Calculations on rhombohedral Sc2AsTe2 (space group #166) with rev-vdW-DF2 yield a calculated bandgap of 0.00 eV.
With r2SCANh, we obtain for tetragonal Mg7ZnGa16Si8As32 (space group #121) a calculated bandgap of 1.72 eV.
Calculations on tetragonal Ta6VFe (space group #139) with r2SCAN yield a calculated bandgap of 0.00 eV.
Calculations on Cd3PbSe4 (space group R3m) with HSE06 yield a calculated bandgap of 1.70 eV.
With r2SCAN+rVV10, we obtain for NpBr4 (space group C2/m) a calculated bandgap of 0.99 eV.
Experiment gives BiS2 (C2/m) at ambient pressure an optical gap of 1.1 eV (at an unstated temperature, by UV-Vis-NIR spectroscopy). With HSE06, we obtain for monoclinic bismuth disulfide (space group #12) (at 1 GPa) a calculated bandgap of 1.76 eV.
With r2SCAN, we obtain for monoclinic Mg3NiSi3 (space group #12) a calculated bandgap of 0.00 eV.
Experiment gives BiNbO4 (Pnna) an optical gap of 3.08 eV (at an unstated temperature, by diffuse reflectance, on a polycrystal). With HSE06, we obtain for α-bismuth niobate a calculated bandgap of 4.43 eV.
Calculations on low-temperature monoclinic barium bismuthate (space group #14) with HSE06 yield a calculated bandgap of 0.95 eV.
With HSE06, we obtain for monoclinic VC10O6N3H8 (space group #5) a calculated bandgap of 4.08 eV.
Calculations on monoclinic La6P2SeS3 (space group #12) with HSE06 yield a calculated bandgap of 0.00 eV.
Calculations on orthorhombic LaCoN3 (space group #65) with HSE06 yield a calculated bandgap of 0.00 eV.
Calculations on rhombohedral Ta2CSb2 (space group #166) with HSE06 yield a calculated bandgap of 0.00 eV.
Calculations on orthorhombic FeCo2Ni5 (space group #65) with r2SCAN yield a calculated bandgap of 0.00 eV.
In the lab, unstrained ZrSe2 (P-3m1) shows a band gap of 1.18 eV. With HSE06+D3(BJ), we obtain for ZrSe2 (space group R-3m) (on the lattice of ZrS2) a calculated bandgap of 0.00 eV.
Calculations on orthorhombic CoPtNi3Al3 (space group #38) (ε_biax = +1% in the (010) plane) with r2SCAN yield a calculated bandgap of 0.00 eV.
With r2SCAN, we obtain for HfTiCo2Ir2Zn2 (space group P-4m2) a calculated bandgap of 0.00 eV.
With HSE06, we obtain for a (100) film of CaMgPt2Al (about 10 Å thick, with Ga for the outermost Al) a calculated bandgap of 0.00 eV.
Calculations on RhPdAuIn2 (space group Pmc21) with HSE06 yield a calculated bandgap of 0.00 eV.
With HSE06, we obtain for YSnOS2 (space group P4/nmm) a calculated bandgap of 0.00 eV.
With BEEF-vdW, we obtain for the (110) monoclinic CdSnO2 surface (space group #11) (8.3 Å thick film) a calculated bandgap of 1.24 eV.
With HSE06, we obtain for triclinic KCuZnTiSe3S (space group #1) a calculated bandgap of 2.73 eV.
With r2SCAN+rVV10, we obtain for monoclinic C6H12N2O8S3Zn (space group #4) a calculated bandgap of 3.28 eV.
With HSE06, we obtain for rhombohedral RaSrTe2 (space group #166) a calculated bandgap of 2.43 eV.